Q: What does DFT-PBEsol give for Mn3FeNi2 (P4/mmm, No. 123) (remark: doubtful: it relaxed to a cell whose proportions differ from the given one's by over 8%)?
A: The volume per atom is 11.4 Å³/atom.

Q: What does SevenNet-l3i5 (machine-learned potential) give for HfRu4Pt (F-43m)?
A: The volume per atom is 15.7 Å³/atom.

Task: estimate the DFT-r2SCAN result for Sc2Rh6B (Fm-3m).
Answer: volume per atom 14.0 Å³/atom

Q: What does rev-vdW-DF2 give for GeTe3 (P3m1)?
A: The volume per atom is 30.0 Å³/atom.

Q: What does DFT-PBEsol give for In4NPAs2 (R3m, No. 160) (uniaxial strain ε = -1% along [1-100])?
A: The volume per atom is 24.0 Å³/atom.

Task: estimate the SG4 result for Cu2Al (C2/m, No. 12).
Answer: volume per atom 12.5 Å³/atom

Q: What does DFT-r2SCAN give for Ca2FeAuN (P4/mmm, No. 123)?
A: The volume per atom is 18.4 Å³/atom.

Task: estimate the r²SCAN+U result for Gd2VO5 (Cm, No. 8).
Answer: volume per atom 12.2 Å³/atom

Q: What does DFT-r2SCAN give for Co2NiGe2 (Pmma, No. 51)?
A: The volume per atom is 12.3 Å³/atom.

Task: estimate the DFT-r2SCAN result for Nb7Mn4Pd2 (C2/m, No. 12).
Answer: volume per atom 16.2 Å³/atom

Q: What does DFT-HSE06 give for Li3PoF (Pm-3m, No. 221)?
A: The volume per atom is 15.7 Å³/atom.

Q: What does DFT-r2SCAN give for ZrZn22 (Fd-3m, No. 227)?
A: The volume per atom is 14.7 Å³/atom.
As measured, it has a volume of 15.24 Å³/atom (diffraction).

Q: What does AM05 give for MnP-type NiSi (Pnma) (-2% uniaxial strain along [001])?
A: The volume per atom is 11.6 Å³/atom.
Measurements on unstrained NiSi (Pnma) find a volume of 12.15 Å³/atom (diffraction).

Q: What does MS1 give for Ba3SrTa2O9 (P-3m1, No. 164)?
A: The volume per atom is 15.9 Å³/atom.
Experimentally, Ba3SrTa2O9 (P63/mmc) has a volume of 16.34 Å³/atom (diffraction).

Q: What does r²SCAN0 give for manganese bismuth telluride (R-3m, No. 166)?
A: The volume per atom is 33.0 Å³/atom.
Experimentally, Bi2MnTe4 (R-3m) has a volume of 31.69 Å³/atom (diffraction).

Q: What does DFT-r2SCAN give for HgAs2 (P4_32_12, No. 96)?
A: The volume per atom is 26.4 Å³/atom.